Values from experiment

When PCl6I (tetragonal, P-421m, 16 atoms per cell, single crystal, X-ray diffraction) is measured, the cell volume V is 487 Å³.
Researchers measured KCa(FeAs)4 (P4/mmm, Z = 1, polycrystal, 295 K, X-ray diffraction) and found that its cell volume V is 191.6 Å³.
Researchers measured Cs7U8V2ClO32 (Pmmn, Z = 2, diffraction) and found that its cell volume V is 1893 Å³.
Researchers measured PbSe (cubic, Fm-3m, Z = 4) and found that its cell volume V is 229.8 Å³.
When CsLiB12H12 (Pna21, 104 atoms per cell, 300 K, diffraction) is measured, the cell volume V is 1086 Å³.
Researchers measured Mg2Eu (MgZn2 type, P63/mmc, 12 atoms per cell) and found that its cell volume V is 363.3 Å³.
Researchers measured PrPdIn (Fe2P type, P-62m, 9 atoms per cell) and found that its cell volume V is 206.5 Å³.
When C8H9O3 (P-1, Z = 2, 299 K, diffraction) is measured, the cell volume V is 376.6 Å³.
When C8H12O6U (P-1, 27 atoms per cell, 298 K, diffraction) is measured, the cell volume V is 253.4 Å³.
Researchers measured Ni11As8 (maucherite (tetragonal), P41212, Z = 4, 298 K, X-ray diffraction) and found that its cell volume V is 1029 Å³.
When SmMn2Si2 (ThCr2Si2 type, I4/mmm, Z = 2, polycrystal, X-ray diffraction) is measured, the cell volume V is 167.3 Å³.
Researchers measured TiCo2 (cubic, Fd-3m, 24 atoms per cell) and found that its cell volume V is 301.3 Å³.
When Ba2In5P5 (Pnma, Z = 4, 293 K, diffraction) is measured, the cell volume V is 1256 Å³.
When GeBi4Te7 (P-3m1, 12 atoms per cell) is measured, the cell volume V is 391.6 Å³.
Researchers measured Ce2Zr2O7 (pyrochlore, Fd-3m, 88 atoms per cell) and found that its cell volume V is 1230 Å³.
Researchers measured U3Si6Pd20 (Fm-3m, 116 atoms per cell, diffraction) and found that its cell volume V is 1805 Å³.